Simulation summary

Al3PO7 (R3m); GGA-PBEsol; bulk modulus 178 GPa
C7H5CuN4S (P21/c); r2SCAN+rVV10; bulk modulus 17 GPa
Ta3Mn2Ni (Cmmm); MACE-MPA-0 (machine-learned potential); bulk modulus 225 GPa
Sn3Sb2Se6 (P-3); r2SCAN+rVV10; bulk modulus 33 GPa
chalcopyrite LiGaTe2; r2SCAN+rVV10; bulk modulus 32 GPa
Nb4AuGaC2 (P-6m2); r²SCAN; bulk modulus 199 GPa
C5H9NO2 (P212121); r2SCAN+rVV10; bulk modulus 20 GPa
Ca3LaSb3 (P213); r2SCAN+rVV10; bulk modulus 46 GPa
Ba3GeO (Pm-3m), on the lattice of Ba3SnO; r²SCAN; bulk modulus 33 GPa
In2TeS2 (I41md); r2SCAN+rVV10; bulk modulus 20 GPa
Y3FeInS7 (P63); PET-OMat-S (machine-learned potential); bulk modulus 63 GPa
KZnBiSb (I4/mmm); r²SCAN; bulk modulus 25 GPa
CrMnRh6 (P4/mmm); r²SCAN; bulk modulus 228 GPa
Fe5GaPb2 (I4/mmm); PET-OMat-S (machine-learned potential); bulk modulus 79 GPa
MnAu5 (P-62m); r²SCAN; bulk modulus 141 GPa
ScRhPtGa (I-4m2); r²SCAN; bulk modulus 178 GPa
Ga2S3 (Cmc21); r2SCAN+rVV10; bulk modulus 44 GPa [expt.: Ga2S3 (Cc): bulk modulus = 47 GPa (powder, high-pressure X-ray diffraction)]
PbBi2HfO6 (R3); GGA-PBEsol (remark: doubtful: the cell is unstable against strain in DFT); bulk modulus 88 GPa
Zn2NiV3O8 (C2); r2SCAN+U; bulk modulus 185 GPa
C4H3AgN2O (P21/c); r2SCAN+rVV10; bulk modulus 34 GPa
Ba3MgTe2S3 (P21); r2SCAN+rVV10; bulk modulus 18 GPa
Cu6TaNbTe8 (P-4m2); r²SCAN; bulk modulus 34 GPa
Ni5SnAs (P4/mmm); r²SCAN; bulk modulus 179 GPa
ZrNi4As2 (P42/mnm); r²SCAN; bulk modulus 187 GPa
Zn3Hg3Se4Te2 (Cm); Stillinger-Weber (force field); bulk modulus 59 GPa
AuP2 (P21/c); GGA-PBEsol; bulk modulus 63 GPa
Sr3BiO3Cl3 (Pnma); r²SCAN; bulk modulus 35 GPa
LaPd2SnSb (P4/nmm); r²SCAN; bulk modulus 101 GPa
TaGe32Si31 (P-43m); r²SCAN; bulk modulus 83 GPa
Al2SnTe (I-42d); r2SCAN+rVV10; bulk modulus 48 GPa
CaBiFeO5 (P21/c); r2SCAN+U; bulk modulus 86 GPa
Ti5Bi (Cmmm); r2SCAN+rVV10; bulk modulus 104 GPa